LDA predicts that CsCu₂I₃ [Cmcm] has a volume of 31.2 Å³/atom. Experimentally, it has a volume of 35.30 Å³/atom (diffraction).
r2SCAN+SOC gives Cs₂CaCu₂S₄ [C2/m] a volume of 25.7 Å³/atom.
r2SCAN+rVV10 predicts that BaSr3Ni2 [C2/m] has a volume of 38.2 Å³/atom.
HSE06 gives MnCoZn2 [P4/mmm] (remark: doubtful) a volume of 13.9 Å³/atom.
SevenNet-0 (machine-learned potential) gives Ba₃CaTe₄ [Cmmm] a volume of 41.4 Å³/atom.
r2SCAN predicts that Ta₃RuB₇ [Cmcm] has a volume of 9.4 Å³/atom.
r2SCAN gives Ta₃Mo₄C₃ [I4/mmm] (no spin) a volume of 13.0 Å³/atom.
LDA predicts that LaSc₄ [I4/mmm] (+1.2% uniaxial strain along [001]) has a volume of 25.1 Å³/atom.
LDA predicts that CoGa₂S₄ [I4̄] has a volume of 19.1 Å³/atom.
HSE06 gives AgSbSe [Pnma] a volume of 29.7 Å³/atom.
r2SCAN+rVV10 predicts that TlAg₂PtBr₈ [P1̄] has a volume of 28.3 Å³/atom.
PET-MAD-S 1.6 (machine-learned potential) gives Li₅H₄F [R3̄m] a volume of 8.0 Å³/atom.
PET-MAD-S 1.6 (machine-learned potential) predicts that GeBi2Se2Te2 [R-3m] (at 4 GPa) has a volume of 26.6 Å³/atom.
PBEsol gives WPd₄ [I4/mmm] a volume of 14.7 Å³/atom.
GFN1-xTB (tight binding) gives Al8P3As4Sb [Pm] a volume of 21.9 Å³/atom.
PBEsol gives ilmenite ZnSnO₃ (+3.6% uniaxial strain along [0001]) a volume of 11.6 Å³/atom.
PET-MAD-S 1.6+D3(BJ) (machine-learned potential) predicts that GeS₂ [P4₂/nmc] has a volume of 22.4 Å³/atom. As measured, GeS2 (I-42d) has a volume of 22.88 Å³/atom (diffraction).
r2SCAN gives Ba₃Co₄Ge₄ [I4̄3m] a volume of 21.3 Å³/atom.
MACE-MPA-0 (machine-learned potential) gives SnPbC₃Si₃ [Pm] a volume of 16.6 Å³/atom.
LDA gives KNaS [P6₃/mmc] (remark: doubtful: it relaxed to a cell whose proportions differ from the given one's by over 8%) a volume of 22.9 Å³/atom.
LDA gives HfAlGe [Cmcm] (+0.75% biaxial strain in the (001) plane) a volume of 17.2 Å³/atom.
r2SCAN+rVV10 predicts that Cu2AlBS4 [I-4] has a volume of 16.0 Å³/atom.
PBEsol predicts that LuSH [P63/mmc] has a volume of 13.6 Å³/atom.
r2SCAN gives HfZrN₂O [I4mm] (at 12 GPa) a volume of 16.4 Å³/atom.
r2SCAN gives Na₄V₂O₇ [C2/m] a volume of 14.0 Å³/atom.
SCAN+rVV10 predicts that CuIn₂PSe₂ [I4̄m2] (at 8 GPa) has a volume of 22.3 Å³/atom.
HSEsol predicts that PdCrO₂ [R3̄m] has a volume of 10.8 Å³/atom.
r2SCAN predicts that Ca₃Cu₂O₅ [Immm] (+0.5% biaxial strain in the (010) plane) has a volume of 12.3 Å³/atom.
PBEsol gives CsCl-type MnPd (-2% biaxial strain in the (110) plane) (remark: not the ground state) a volume of 14.2 Å³/atom. Experiment gives unstrained MnPd (Pm-3m) a volume of 15.63 Å³/atom (diffraction).
r2SCAN gives ErAl₃C₃ [P6₃/mmc] a volume of 12.3 Å³/atom.
PBEsol gives Cd₂SSe [P3m1] a volume of 26.5 Å³/atom.
r2SCAN gives In₃AlGa₂P₃Sb₃ [P31m] (P31m order with 33% unlike pairs) a volume of 27.3 Å³/atom.